DFT results

CaCu5-type lanthanum pentanickel (P6/mmm), double counting: fixed, kelvin: 600
functional: PBEsol+DMFT at 600 K with a fixed double counting, paramagnetic
DMFT spectral gap in the paramagnetic state: 0.0 eV
DMFT mass enhancement 1/Z: 1.7
coefficient of the T-linear electronic heat capacity per formula unit in DMFT: 38.5 mJ/(mol K²)
DMFT long-time local moment along one axis in the paramagnetic state, maximum over sites: 0.2 μB
largest equal-time local moment ⟨m_z²⟩^(1/2) from dynamical mean-field theory (DMFT): 1.03 μB
measured: LaNi5 (P6/mmm): band gap = 0 eV (a metal, no gap), Sommerfeld coefficient = 34.02 mJ/(mol K²)

tetragonal Fe2B (I4/mcm), double counting: fixed, kelvin: 600
functional: PBEsol+DMFT at 600 K with a fixed double counting, paramagnetic
DMFT spectral gap in the paramagnetic state: 0.0 eV
DMFT mass enhancement 1/Z: 2.5
coefficient of the T-linear electronic heat capacity per formula unit in DMFT: 46.1 mJ/(mol K²)
DMFT long-time local moment along one axis in the paramagnetic state, maximum over sites: 1.1 μB
largest equal-time local moment ⟨m_z²⟩^(1/2) from dynamical mean-field theory (DMFT): 2.03 μB
measured: Fe2B (I4/mcm): band gap = 0 eV (a metal, no gap), Sommerfeld coefficient = 10.641 mJ/(mol K²)